Simulation summary

Formula & Space group & Case & Functional & Remark & Result & experimental value \\
\hline
Sr$_3$AsN & Pm$\bar{3}$m & - & r2SCAN+rVV10 & - & theoretical band gap E$_g$ 0.73 eV & - \\
fluorite-type LaH2 & Fm-3m & at 2.5 GPa & PBEsol & - & V/N 14.1 Å3/atom & LaH2 (Fm-3m) at ambient pressure: volume = 15.17 Å³/atom (diffraction) \\
perovskite potassium zinc fluoride & - & - & PBEsol & - & isotropic shear modulus μ (Hill approximation) 36.77 GPa; isotropic Young's modulus in the Voigt–Reuss–Hill (VRH) scheme 95.98 GPa; elastic tensor component C$_{11}$ 139.6 GPa; elastic tensor component C$_{12}$ 53.43 GPa; elastic tensor component C$_{44}$ 33.07 GPa & shear modulus = 39.2 GPa (cubic perovskite, 295 K, Hill average of measured single-crystal elastic constants, ultrasonic pulse), C11 = 134.5 GPa, C12 = 52.7 GPa, C44 = 38.1 GPa \\
Lu2MgSe4 & R-3m & - & r2SCAN & - & theoretical density 6.38 g/cc; signed distance to the hull of all other phases (positive above) 78 meV per atom; E$_{coh}$ per atom 4.77 eV atom⁻¹ & - \\
K$_3$Au$_3$Sb$_2$ & R$\bar{3}$m & - & r2SCAN+rVV10 with independent particles and r2SCAN+rVV10's gap, where absorption reaches 1 per μm & - & optical absorption edge taken at α = 1 μm⁻¹ 1.14 eV & - \\
TiAgAl$_2$ & P$\bar{6}$m2 & - & r2SCAN & doubtful & Drude plasma energy ħω_p along the c axis 2.179 eV & - \\
YCrOTe$_2$ & C2/m & - & r2SCAN & - & magnetic moment 0.62 μB per atom & - \\
ThBe$_2$Ge$_2$ & P4/nmm & - & r2SCAN & - & theoretical density 8.02 g/cc; E$_{coh}$ per atom 4.56 eV atom⁻¹; density of states at the Fermi level 0.43 per eV per atom & - \\
MgPtBi & F$\bar{4}$3m & - & r2SCAN+rVV10, for the best-conducting or the mean polarisation & - & first plasmon energy E$_p$ (best-conducting or mean polarisation) 14.08 eV & - \\
Li2MnO2 & P-3m1 & (0001) surface, 15.7 Å film & PBEsol & - & maximum local spin moment 4.143 μ_B & - \\
YTcGeSi & Cmcm & - & PET-OMAD, quasi-harmonic to first order (on a structure that the potential relaxed and DFT didn't) & - & direction-averaged linear CTE at 300 K (MLIP) 9.8 ppm/K; average Grüneisen parameter at 300 K from a machine-learning potential 1.54; linear thermal expansion coefficient along the a axis at 300 K from a machine-learning potential 20.7 ppm/K; linear thermal expansivity parallel to b at T = 300 K (machine-learned force field) 2.0 ppm/K; thermal expansion coefficient along the c axis at 300 K from a machine-learned potential 6.7 ppm/K & - \\
GdFePO & P4/nmm & - & r2SCAN & - & V/N 15.5 Å3/atom & - \\
La$_4$Ti$_3$O$_9$S$_3$ & P4/nmm & - & r2SCANh & - & theoretical E$_g$^dir 1.97 eV; theoretical density 5.05 g/cc; signed distance to the hull of all other phases (positive above) 78 meV per atom & - \\
LiSi$_2$N$_3$ & Cmc2$_1$ & - & rev-vdW-DF2 & - & theoretical density 2.97 g/cc; signed distance to the hull of all other phases (positive above) -109 meV per atom & - \\
SrZn2 & Imma & - & r2SCAN & - & E$_f$ -0.25 eV atom⁻¹ & - \\
NiPo2 & P-3m1 & - & r2SCAN+rVV10 & - & hyperbolic bandwidth 0.00 eV; metric chroma (C*) 11; perceptual lightness L* 86; CIE a* -1; b* component in CIE L*a*b* color space 11; minimum principal-axis plasma energy ħω_p,min 4.83 eV & - \\